Simulation summary

r2SCAN meta-GGA run on intermetallic Ca2Pt2Zn (Immm, #71) finished: formation energy = -0.95 eV per atom
GGA-PBEsol run on cesium potassium tin oxide CsKSn2O3 (C2, #5) finished: lowest optical phonon at the zone centre (negative if imaginary) = 52.72 cm⁻¹, mean electronic relative permittivity = 4.858, long-wavelength refractive index (mean over directions) = 2.204
HSE06 hybrid DFT run on intermetallic Ti4Mg3 (P6/mmm, #191) finished: density of states within about 0.2 eV of the Fermi level = 0.961 states/eV per atom
r2SCAN with HSE06 band edges run on potassium manganese chromium oxide K3MnCrO8 (R3m, #160), Mn_i defect, assuming phase equilibrium with the bulk decomposition products (remark: further charges may be stable) finished: formation energy with Fermi level at valence band top (charge +3) = 1.93 eV, formation energy with Fermi level at valence band top (charge +1) = 1.96 eV
r2SCAN+rVV10 with HSE06 band edges run on C15H10CdO6 (P2/c), S on O's site, site 4g at 0.15 0.13 0.43 finished: zero phonon line (electron capture at charge +1) = 2.68 eV, relaxation energy (electron capture at charge +1) = 0.82 eV, mean phonon energy (electron capture at charge +1) = 84 meV, classical barrier to nonradiative capture (electron capture at charge +1) = 1.07 eV, emission peak if radiative (electron capture at charge +1) = 1.86 eV, emission width at 300 K (electron capture at charge +1) = 0.64 eV
r2SCAN+rVV10 run on barium indium uranium sulfide Ba2InUS6 (P21/c, #14) finished: largest spin moment within a sphere = 1.17 μB, mean spin splitting in the top 1 eV of filled states = 0.013 eV, mean spin splitting in the bottom 1 eV of empty states = 0.009 eV, best other order less best altermagnet = 0.1 meV per magnetic atom
r2SCAN + SOC run on Na4SnO3 (Cc), electrons finished: Seebeck coefficient at 900 K (doping 1e+18 per cm³) = -691 μV/K, Seebeck coefficient at 900 K (doping 1e+19 per cm³) = -493 μV/K, Seebeck coefficient at 900 K (doping 1e+20 per cm³) = -296 μV/K, Seebeck coefficient at 900 K (doping 1e+21 per cm³) = -117 μV/K
the study of a defect in HSE06 (with r2SCAN+rVV10's lattice and size correction) run on As2Se2S (C2/m), interstitial Na finished: defect's donor level by HSE06, below the conduction-band bottom = 0.12 eV, defect's deepest level by HSE06, from the nearer band edge = 0.12 eV
HSE06 hybrid DFT run on CdZn2Se3 (Cc), (010) surface, 12.3 Å film finished: mean distance to the nearest neighbour = 2.464 Å, distance between the film's outermost nuclei = 10.65 Å, shortest distance between two atoms = 2.390 Å
HSE06 hybrid DFT run on Sb8Se3S9 (P-1), Sn on Sb's site, site 2i at 0.14 0.82 0.53 finished: transition level above valence band (+1/-1) = 0.59 eV, transition level below conduction band (+1/-1) = 1.09 eV
r2SCAN with HSE06 band edges run on scandium tellurate (P42/mnm, #136), N_O defect, 8j, frac. coords. 0.31 0.31 0.35 finished: emission width at 300 K (electron capture at charge 0) = 0.65 eV
r2SCAN shifted to the HSE06 gap run on sodium zirconium oxide Na4Zr5O12 (P-3m1, #164) finished: onset of direct absorption at 1 per μm = 4.96 eV, theoretical onset above band gap = 0.96 eV, onset of direct absorption at 10 per μm = 5.93 eV, direct absorption at 589 nm = 0.00 per μm, efficiency of an ideal solar cell 0.5 μm thick by direct absorption = 0.0 %
r2SCAN meta-GGA run on ScNbAl2 (P4/mmm) finished: mean Bader basin volume (Sc) = 11.1 Å³, mean Bader basin volume (Nb) = 21.4 Å³, mean Bader basin volume (Al) = 19.1 Å³
r2SCAN meta-GGA run on intermetallic Y2TaIr4Ga3 (P-4m2, #115) finished: plasma frequency = 3.05 eV, rms Fermi velocity = 3.48 ×10⁵ m/s, resistivity times mean free path = 18.9 ×10⁻¹⁶ Ω m², lowest plasma frequency = 2.46 eV, highest plasma frequency = 3.30 eV, resistivity times mean free path along best axis = 15.9 ×10⁻¹⁶ Ω m²
r2SCAN meta-GGA run on intermetallic LaZn2 (Imma, #74) finished: shear modulus = 19.0 GPa, Young's modulus = 50.6 GPa, Poisson ratio = 0.33, density = 6.75 g/cm³, hydrostatic bulk modulus = 46.8 GPa, universal anisotropy index = 1.9
r2SCAN + SOC run on rubidium thallium oxide RbTlO2 (R-3m, #166), electrons in the conduction band finished: Seebeck coefficient at 300 K (doping 1e+18 per cm³) = -344 μV/K, Seebeck coefficient at 300 K (doping 1e+19 per cm³) = -161 μV/K, Seebeck coefficient at 300 K (doping 1e+20 per cm³) = -46 μV/K
r2SCAN+U+rVV10 run on potassium copper nickel bromide K3Cu2NiBr9 (C2/m, #12) finished: energy above hull = 61 meV/atom, density = 4.20 g/cm³
r2SCAN meta-GGA run on intermetallic ScMn6Ga6 (Imm2, #44) finished: states at the Fermi level per eV per atom of its element (Sc 3d) = 0.63, states at the Fermi level per eV per atom of its element (Mn 3d) = 0.57, states at the Fermi level per eV per atom of its element (Ga 4s) = 0.033, states at the Fermi level per eV per atom of its element (Ga 4p) = 0.24
r2SCAN+U run on potassium cobalt molybdenum oxide K4CoMo4O15 (P-1, #2) finished: volume = 15.6 Å³ per atom [experiment: K4CoMo4O15 (P-3): volume 15.53 Å³/atom (298 K, diffraction)]
r2SCAN+U+rVV10 run on barium cobalt bromide BaCoBr4 (I41/amd, #141) finished: electron density of states mass = 13 m_e, effective density of conduction states at 300 K = 1.2e+21 per cm³, distance to the next conduction band of its spin = 0.00 eV, hole mass = 12 m_e, hole density of states mass = 8.0 m_e, effective density of valence states at 300 K = 5.7e+20 per cm³
HSE06 hybrid DFT run on magnesium lanthanum tantalum oxide Mg2LaTaO6 (C2/m, #12) finished: theoretical band gap = 4.62 eV
r2SCAN meta-GGA run on Sc8C3Se2 (C2/m) finished: resistivity times mean free path along worst axis = 28.5 ×10⁻¹⁶ Ω m², spin polarisation of current = 11 %
r2SCAN+U run on sarcopside ferrous orthophosphate finished: elastic constant (C11) = 180 GPa, elastic constant (C12) = 61.2 GPa, elastic constant (C13) = 74.0 GPa, elastic constant (C22) = 185 GPa, elastic constant (C23) = 72.9 GPa, elastic constant (C33) = 136 GPa
r2SCAN meta-GGA run on vanadium boride V5B6 (Cmmm, #65) finished: net magnetic moment = 0.00 μB per atom
r2SCAN+U run on Cs7TlNi8Cr12O48 (R3), temperature: 300 finished: share of the heat-carrying phonons' scattering that is by four-phonon collisions at 300 K by the Boltzmann equation in r2SCAN+U = 17.2 %, free path beyond which half of the heat is carried at 300 K by the Boltzmann equation in r2SCAN+U = 37.0 nm
r2SCAN meta-GGA run on La6CO2N2 (C2/m) finished: net magnetic moment = 0.11 μB per atom
r2SCAN shifted to the HSE06 gap run on BeNa2PH (P21/m, #11) finished: refractive index at long wavelengths = 2.32, electronic permittivity = 5.40, refractive index at 589 nm = 2.65, birefringence at long wavelengths = 0.312, birefringence at 589 nm = 0.584, onset of direct absorption at 1 per μm = 2.66 eV
r2SCAN meta-GGA run on intermetallic LaNiPdGa (P-3m1, #164) finished: states at the Fermi level = 0.56 per eV per atom
r2SCAN meta-GGA run on Hf2C (Fd-3m) finished: wavelength (dip in reflectance) = 550 nm, reflectance (dip in reflectance) = 46 %
r2SCAN meta-GGA run on lithium zirconium phosphide Li2ZrP2 (P-3m1, #164) finished: nearest neighbours (Li–P) = 2.44 Å, nearest neighbours (Zr–P) = 2.69 Å
r2SCAN meta-GGA run on Ti2BN (Cmcm, #63) finished: plasma energy (a) = 3.9 eV, plasma energy (b) = 3.1 eV, plasma energy (c) = 4.2 eV
r2SCAN meta-GGA run on intermetallic MgVRuIr (F-43m, #216), 193Ir Mössbauer spectrum finished: isomer shift against Ir metal (Ir) = 0.91 mm/s, quadrupole splitting (Ir) = 0.00 mm/s